## Ca5Ba4 (space group No. 139)
r²SCAN results
distance to the convex hull: 45 meV atom⁻¹
cohesive energy (E_coh): 2.02 eV per atom
D_calc: 2.64 g/cm3

## Cs2NaCaCl5 (space group Cmc21)
r²SCAN+rVV10 results
distance to the convex hull: 61 meV atom⁻¹
cohesive energy (E_coh): 3.71 eV per atom
D_calc: 2.97 g/cm3

## SnSrB12 (space group No. 225)
r²SCAN results
distance to the convex hull: 102 meV atom⁻¹
cohesive energy (E_coh): 5.83 eV per atom
D_calc: 3.79 g/cm3
SOC-corrected formation energy: -0.159 eV per atom

## AmNaRb2F6 (space group No. 87)
r²SCAN results
distance to the convex hull: 46 meV atom⁻¹
cohesive energy (E_coh): 4.36 eV per atom
D_calc: 5.05 g/cm3
SOC-corrected formation energy: -3.362 eV per atom

## Ruddlesden–Popper Ta2CaLi2O7 (space group No. 62)
r²SCAN results
distance to the convex hull: 0.0 meV atom⁻¹
cohesive energy (E_coh): 6.47 eV per atom
D_calc: 6.42 g/cm3
SOC-corrected formation energy: -3.044 eV per atom

## TiEuO3Cl (space group No. 12)
r²SCAN results
distance to the convex hull: 0.0 meV atom⁻¹
cohesive energy (E_coh): 5.91 eV per atom
D_calc: 5.09 g/cm3

## In2SiF6 (space group No. 186)
r²SCAN results
distance to the convex hull: 22 meV atom⁻¹
cohesive energy (E_coh): 4.37 eV per atom
D_calc: 4.30 g/cm3

## Ca3NiMnO6 (space group R-3c)
r²SCAN+U results
distance to the convex hull: 2 meV atom⁻¹
D_calc: 4.34 g/cm3

## InK5O4 (space group No. 59)
r²SCAN results
distance to the convex hull: 13 meV atom⁻¹
cohesive energy (E_coh): 3.26 eV per atom
D_calc: 2.95 g/cm3

## Cr2PbRb3Br9 (space group No. 8)
r²SCAN+U+rVV10 results
distance to the convex hull: 43 meV atom⁻¹
D_calc: 4.39 g/cm3
SOC-corrected formation energy: -1.358 eV per atom

## gypsum (CaSO4·2H2O)
r²SCAN+rVV10 results
distance to the convex hull: 2 meV atom⁻¹
cohesive energy (E_coh): 4.40 eV per atom
D_calc: 2.39 g/cm3
measured: density = 2.32 g/cm³ (selenite (gypsum))

## Cd2OSe (space group No. 122)
r²SCAN results
distance to the convex hull: 84 meV atom⁻¹
cohesive energy (E_coh): 2.80 eV per atom
D_calc: 6.16 g/cm3

## wurtz-kesterite SnZnLi2S4
r²SCAN results
distance to the convex hull: 0.0 meV atom⁻¹
cohesive energy (E_coh): 3.52 eV per atom
D_calc: 3.16 g/cm3
SOC-corrected formation energy: -1.051 eV per atom
measured: SnZnLi2S4 (phase not stated): density = 3.173 g/cm³ (calculated from X-ray cell)

## Ga5MnLa3O14 (space group No. 150)
r²SCAN+U results
distance to the convex hull: 0.0 meV atom⁻¹
D_calc: 5.83 g/cm3

## Ba3O2Br2 (space group No. 12)
r²SCAN+rVV10 results
distance to the convex hull: 34 meV atom⁻¹
cohesive energy (E_coh): 4.93 eV per atom
D_calc: 4.84 g/cm3

## Cu2GdPrO2S2 (space group No. 99)
r²SCAN results
remark: 4f levels left out
distance to the convex hull: 15 meV atom⁻¹
D_calc: 6.74 g/cm3
M_tot (excl. Pr 4f): 0.00 μB per formula unit

## ReK2OCl5 (space group No. 62)
r²SCAN+rVV10 results
distance to the convex hull: 28 meV atom⁻¹
cohesive energy (E_coh): 3.82 eV per atom
D_calc: 3.55 g/cm3
SOC-corrected formation energy: -1.675 eV per atom

## GeVF4 (space group No. 31)
r²SCAN+U results
distance to the convex hull: 236 meV atom⁻¹
D_calc: 4.00 g/cm3

## Hg3Cs4F10 (space group No. 139)
r²SCAN results
distance to the convex hull: 0.0 meV atom⁻¹
cohesive energy (E_coh): 3.05 eV per atom
D_calc: 6.31 g/cm3
SOC-corrected formation energy: -2.279 eV per atom

## AlMnCe3S7 (space group No. 173)
r²SCAN results
distance to the convex hull: 0.0 meV atom⁻¹
cohesive energy (E_coh): 5.28 eV per atom
D_calc: 4.47 g/cm3

## PaAcSr2P4 (space group No. 10)
r²SCAN+rVV10 results
distance to the convex hull: 42 meV atom⁻¹
cohesive energy (E_coh): 5.07 eV per atom
D_calc: 5.64 g/cm3
SOC-corrected formation energy: -1.487 eV per atom

## TbKRb2F6 (space group No. 14)
r²SCAN results
remark: 4f levels left out
distance to the convex hull: 15 meV atom⁻¹
D_calc: 4.03 g/cm3

## UPaCs2S6 (space group No. 225)
r²SCAN+rVV10 results
distance to the convex hull: 0.0 meV atom⁻¹
cohesive energy (E_coh): 5.05 eV per atom
D_calc: 5.34 g/cm3
SOC-corrected formation energy: -1.770 eV per atom

## InNa2F5 (space group No. 63)
r²SCAN results
distance to the convex hull: 27 meV atom⁻¹
cohesive energy (E_coh): 4.02 eV per atom
D_calc: 3.30 g/cm3

## RhCe2Si3 (space group No. 191)
r²SCAN results
distance to the convex hull: 0.0 meV atom⁻¹
cohesive energy (E_coh): 5.52 eV per atom
D_calc: 6.29 g/cm3

## Ca8N4S (space group No. 216)
r²SCAN results
distance to the convex hull: 55 meV atom⁻¹
cohesive energy (E_coh): 4.09 eV per atom
D_calc: 2.33 g/cm3

## LiBaNdS3 (space group Pnma)
r²SCAN+rVV10 results
remark: 4f levels left out
distance to the convex hull: 0.0 meV atom⁻¹
D_calc: 4.29 g/cm3

## W2VTlO8 (space group No. 164)
r²SCAN+U results
distance to the convex hull: 42 meV atom⁻¹
D_calc: 5.97 g/cm3

## cotunnite (PbCl2) (space group No. 62)
r²SCAN+rVV10 results
distance to the convex hull: 16 meV atom⁻¹
cohesive energy (E_coh): 3.36 eV per atom
D_calc: 5.89 g/cm3
SOC-corrected formation energy: -1.340 eV per atom
measured: cohesive energy = 2.7 eV per atom, density = 5.909 g/cm³ (orthorhombic, 277 K), formation enthalpy = -359.5 kJ/mol (at 298 K)

## V3Tl2KF12 (space group No. 166)
r²SCAN+U results
distance to the convex hull: 5 meV atom⁻¹
D_calc: 4.85 g/cm3
SOC-corrected formation energy: -2.933 eV per atom

## Mn(NH3)2I2 (space group C2/m)
r²SCAN+U+rVV10 results
distance to the convex hull: 0.0 meV atom⁻¹
D_calc: 3.43 g/cm3
SOC-corrected formation energy: -0.588 eV per atom
measured: Mn(NH3)2I2 (phase not stated): formation enthalpy = -124.7 kcal/mol (single crystal, 298 K)

## CaSr2Ba3S6 (space group No. 12)
r²SCAN+rVV10 results
distance to the convex hull: 30 meV atom⁻¹
cohesive energy (E_coh): 5.04 eV per atom
D_calc: 3.90 g/cm3